Calculated properties

Compound  Space group  Case  experimental value  Theory  Remark  Result
tetragonal LuB$_{2}$C$_{2}$(1 0 1) surface  P4/mbm, no. 127  Lu-terminated, with BC beneath  -  r2SCAN meta-GGA  -  electron work function 2.8 eV
monoclinic V$_{3}$LaO$_{9}$  P2$_{1}$/m, no. 11  N replacing O ($\mathrm{N_{O}}$), Wyckoff position 4f (0.39, 0.59, 0.56), growth conditions most favorable for the defect  -  r2SCAN with HSE06 band edges  further charges may be stable  defect formation energy at the valence band maximum (q = +3) -1.13 eV; defect formation energy at the valence band maximum (q = +2) 0.43 eV; defect formation energy at the valence band maximum (q = +1) 2.24 eV; defect formation energy at the valence band maximum (q = 0) 4.39 eV; defect formation energy at the valence band maximum (q = -1) 6.21 eV
orthorhombic silicon(IV) selenide(1 0 0) surface  Ibam, no. 72  Se-terminated, with Si beneath, from the bulk band edges  -  r2SCAN+rVV10  -  surface ionisation energy 5.9 eV
tetragonal Tl$_{3}$Ac$_{2}$Ba  P4/mmm, no. 123  -  -  r2SCAN meta-GGA  -  unscreened free-carrier plasma energy ħω_p 4.10 eV; unscreened plasma energy (minimum over polarisation directions) 3.31 eV; energy of the lowest plasmon mode 9.58 eV; quasi-static Q$_{LSPR}$ (−ε$_{1}$/ε$_{2}$) at 633 nm 0.64; solar absorptivity of the opaque material 36 %; T$_{lum}$ (film thickness 10 nm) 28 %
tetragonal Bi$_{2}$Pd$_{9}$Te  P4/mmm, no. 123  -  -  r2SCAN meta-GGA  -  average Bader volume of Pd 16.5 Å3; average Bader volume of Bi 18.7 Å3; average Bader volume of Te 20.1 Å3
Ni-Si amorphous alloy (34 at.% Si, balance Ni)  -  -  -  r2SCAN meta-GGA  a learned potential made the glass  gravimetric density 7.276 g/cm^3; mean coordination number ⟨r⟩ 11.788; average bond distance 2.476 Å; ΔE$_{f}$ -0.411 eV/atom
rhombohedral ScErO$_{2}$  R$\bar{3}$m, no. 166  -  -  PBEsol+SOC  -  net magnetization 0.6 μB per atom
24R-SiC  R3m  -  SiC (24-layer polytype, R3m): size of the birefringence = 0.0369 (doped, at 584 nm, interference fringes in a prism); SiC (moissanite, P63mc): refractive index = 2.69 (single crystal); SiC (phase not stated): electronic permittivity = 6.7 (approximate)  r2SCAN shifted to the HSE06 gap  -  RI (long-wavelength limit) 2.50; ε$_{inf}$ 6.23; optical constant n at 589 nm 2.57; Δn (long-wavelength limit) 0.026; optical anisotropy Δn (589 nm) 0.033; Abbe number 31
rhombohedral Ba$_{3}$Te$_{2}$  R$\bar{3}$m, no. 166  -  -  r2SCAN+rVV10  -  shear elastic modulus 9.7 GPa; E-modulus 25.1 GPa; Poisson ratio (ν) 0.30; volumetric mass density 4.39 g/cm^3; bulk modulus B 20.6 GPa; universal anisotropy factor A$_{U}$ 0.68
monoclinic TiCrAgS$_{4}$  P2, no. 3  -  -  r2SCAN meta-GGA  -  elastic constant C$_{44}$ 7.6 GPa; elastic constant C$_{55}$ 11.0 GPa; elastic constant C$_{66}$ 46.0 GPa; elastic constant C$_{15}$ 3.2 GPa; elastic constant C$_{25}$ 4.8 GPa; elastic constant C$_{35}$ 9.7 GPa
Ta2Nb5Pd  I4/mmm  -  -  r2SCAN meta-GGA  -  heat of formation -0.1 eV/atom
monoclinic IrMnCuO$_{6}$  C2/c, no. 15  -  -  r2SCAN+U  -  heat of formation -1.1 eV/atom
triclinic Ba$_{2}$SeS$_{6}$  P$\bar{1}$, no. 2  -  -  r2SCAN+rVV10  -  average Bader volume of Ba 26.7 Å3; average Bader volume of Se 35.4 Å3; average Bader volume of S 26.4 Å3
Fm-3m PbTe(111) on P63/mmc MoTe2(0001)  -  -  -  r2SCAN+rVV10 with HSE06 band edges  -  ΔE$_{v}$ (PbTe relative to MoTe$_{2}$) 0.730 eV
tetragonal Al$_{8}$Co  I4/mmm, no. 139  -  -  DFT (PBEsol)  -  calculated band gap E$_{g}$ 0.0 eV
Mg3CuGe2  Pnma  -  -  r2SCAN meta-GGA  -  heat of formation -0.2 eV/atom
monoclinic GaTlI$_{4}$(0 0 1) surface  P2$_{1}$/c, no. 14  I-terminated, with I beneath  -  r2SCAN+rVV10  -  calculated surface band gap 2.82 eV
Ba2Cu2ZnO2S2  I4/mmm  -  -  MACE-MPA-0 (machine-learned potential)  without LO-TO splitting  top zone-centre optical mode 452 cm^-1
rhombohedral zinc(II) selenide (ZnSe)  R3m, no. 160  -  ZnSe (F-43m): volume = 22.76 Å³/atom (diffraction)  r2SCAN meta-GGA  -  average volume per atom 23 Å^3/atom
orthorhombic HgCdMg$_{2}$S$_{2}$Se$_{2}$  Pmm2, no. 25  (010)-plane biaxial strain: +3%  -  r2SCAN+D3(BJ)  without LO-TO splitting  top zone-centre optical mode 315 cm^-1
rhombohedral Rh$_{3}$Mg$_{2}$Ge$_{2}$  R3m, no. 160  -  -  r2SCAN meta-GGA  -  density of states at the Fermi energy 0.54 per eV per atom
tetragonal Bi$_{2}$AgCa  P4/mmm, no. 123  -  -  r2SCAN+rVV10  -  average volume per atom 26 Å^3/atom
monoclinic PuNpCsO$_{6}$  C2/m, no. 12  -  -  r2SCAN meta-GGA  -  distance to the convex hull 39 meV per atom; cohesive energy (E$_{coh}$) 5.73 eV/atom; volumetric mass density 6.89 g/cm^3
monoclinic GaYI$_{4}$  C2/m, no. 12  -  -  r2SCAN+rVV10  -  distance to the convex hull 54 meV per atom; cohesive energy (E$_{coh}$) 3.35 eV/atom; volumetric mass density 4.62 g/cm^3; formation energy E$_{f}$ calculated with spin–orbit coupling (SOC) -1.136 eV/atom
monoclinic uranyl selenite (UO$_{2}$(SeO$_{3}$))  P2$_{1}$/m, no. 11  mobile electrons  -  r2SCAN + SOC  The electrons are so heavy that they may hop rather than move in bands, which the calculation assumes  Seebeck coefficient at 900 K and a carrier concentration of 1e+18 cm⁻³ -873 uV/K; Seebeck coefficient at 900 K and a carrier concentration of 1e+19 cm⁻³ -675 uV/K; Seebeck coefficient at 900 K and a carrier concentration of 1e+20 cm⁻³ -476 uV/K; Seebeck coefficient at 900 K and a carrier concentration of 1e+21 cm⁻³ -276 uV/K
orthorhombic ScY$_{2}$Se$_{3}$  Immm, no. 71  -  -  r2SCAN meta-GGA  -  elastic constant C$_{11}$ 134 GPa; elastic constant C$_{12}$ 24.6 GPa; elastic constant C$_{13}$ 94.6 GPa; elastic constant C$_{22}$ 206 GPa; elastic constant C$_{23}$ 24.2 GPa; elastic constant C$_{33}$ 136 GPa
monoclinic Ni$_{5}$Sr$_{2}$B$_{4}$  C2/m, no. 12  -  -  r2SCAN meta-GGA  -  intensity reflection coefficient at 450 nm 46 %; intensity reflection coefficient at 550 nm 50 %; intensity reflection coefficient at 633 nm 55 %; intensity reflection coefficient at 650 nm 56 %
rhombohedral CaLiCl$_{3}$  R3c, no. 161  -  -  r2SCAN+D3(BJ)-ATM  -  average high-frequency dielectric constant 2.732; static refractive index n(0) averaged over directions 1.653; optical birefringence (extraordinary minus ordinary) -0.004
tetragonal Ni$_{2}$BaSbAs  I4mm, no. 107  -  -  r2SCAN meta-GGA  -  unscreened free-carrier plasma energy ħω_p 4.26 eV; unscreened plasma energy (minimum over polarisation directions) 2.54 eV; energy of the lowest plasmon mode 12.50 eV; quasi-static Q$_{LSPR}$ (−ε$_{1}$/ε$_{2}$) at 633 nm 0.00; solar absorptivity of the opaque material 49 %; T$_{lum}$ (film thickness 10 nm) 48 %
orthorhombic InPO$_{4}$(011)/tetragonal Sr$_{4}$P$_{2}$O(001) heterointerface  -  -  -  r2SCAN+rVV10 with HSE06 band edges  -  ΔE$_{v}$ (InPO$_{4}$ relative to Sr$_{4}$P$_{2}$O) -3.12 eV; ΔE$_{c}$ (InPO$_{4}$ relative to Sr$_{4}$P$_{2}$O) -0.499 eV
tetragonal Au$_{2}$Pt$_{4}$CdMg$_{5}$  I4/mmm, no. 139  at 5 gigapascals  -  HSEsol  -  average volume per atom 15 Å^3/atom
tetragonal ordered Cd$_{0.5}$Hg$_{0.5}$S  P$\bar{4}$m2, no. 115  at 4 gigapascals  -  optB88-vdW  without LO-TO splitting  top zone-centre optical mode 302 cm^-1